DFT results

Compound  Symmetry  Case  Functional  Remark  Result  experiment
half-Heusler yttrium palladium bismuthide  F-43m, no. 216  +2% uniaxial strain along [110]  DFT (PBE)  -  calculated VBM–CBM gap 0.00 eV  unstrained YPdBi (F-43m): band gap 0.1 eV (4.6 K, scanning tunnelling spectroscopy)
Hf4Se3S5  Cm  sheet, 2 layers  PBE+D3(BJ)  -  energy of cleavage 0.45 J/m^2  -
monoclinic NbTe2  C2/m  -  vdW-DF3-opt2  -  ρ_calc 7.40 g cm⁻³; signed distance to the hull of all other phases (positive above) -51 meV atom⁻¹; N(EF) 0.40 per eV per atom  density 7.6 g/cm³
orthorhombic CaMg2Pt  Cmcm, no. 63  -  r2SCAN meta-GGA  -  ρ_calc 5.20 g cm⁻³; signed distance to the hull of all other phases (positive above) -9 meV atom⁻¹; cohesive energy Ec 3.47 eV atom⁻¹; N(EF) 0.55 per eV per atom  -
zinc-blende cadmium sulfide  F-43m, no. 216  +2.25% biaxial strain in the (110) plane, other dimensions held  HSE06@PBE  -  calculated VBM–CBM gap 1.87 eV  unstrained CdS (sphalerite, F-43m): band gap 2.4 eV
AuZn2  Fm-3m  -  WC  -  density of states N(E) averaged over approximately EF ± 0.2 eV 0.359 states/eV per atom; mean magnitude of the group velocity on the Fermi surface 11.42 10⁵ m/s  -
orthorhombic calcium bromide  Pnnm, no. 58  on the lattice of CaCl2  DFT (PBEsol)  -  reciprocal of the direction-averaged inverse hole effective mass 0.833 m_0  -
ZnBe4S5  Imm2  -  HSE06 hybrid DFT  -  calculated direct gap Eg^dir 3.84 eV; ρ_calc 2.84 g cm⁻³; signed distance to the hull of all other phases (positive above) 23 meV atom⁻¹  -
monoclinic Lu2TiNbC4  P2/m, no. 10  -  a learned potential, at 300 K with vibrations, on a structure that the potential relaxed and DFT didn't  -  mean atomic volume at room temperature from a machine-learned force field with lattice vibrations 12.42 Å³/atom  -
hexagonal ThNi2Pt3  P6/mmm, no. 191  -  r2SCAN meta-GGA  -  ρ_calc 15.57 g cm⁻³; signed distance to the hull of all other phases (positive above) 87 meV atom⁻¹; cohesive energy Ec 6.06 eV atom⁻¹; N(EF) 0.72 per eV per atom  -
cubic In4As3N  P-43m, no. 215  -  PBE+D3(BJ)  doubtful  density of states N(E) averaged over approximately EF ± 0.4 eV 0.117 states/eV per atom  -
tetragonal BeGa2S4  I-4, no. 82  -  r2SCAN meta-GGA  -  maximum zone-center phonon frequency without the nonanalytic correction 540 1/cm; scattering efficiency S of the strongest band at Raman shifts from 120 to 400 cm⁻¹ 747.7 10⁻⁹ per cm and steradian; total Raman scattering efficiency in the 120–400 cm⁻¹ range (excluding LO modes) 1972.7 10⁻⁹ per cm and steradian; peak area of the strongest Raman mode in the 120–400 cm⁻¹ region normalized to the area of the entire spectrum 37 %  -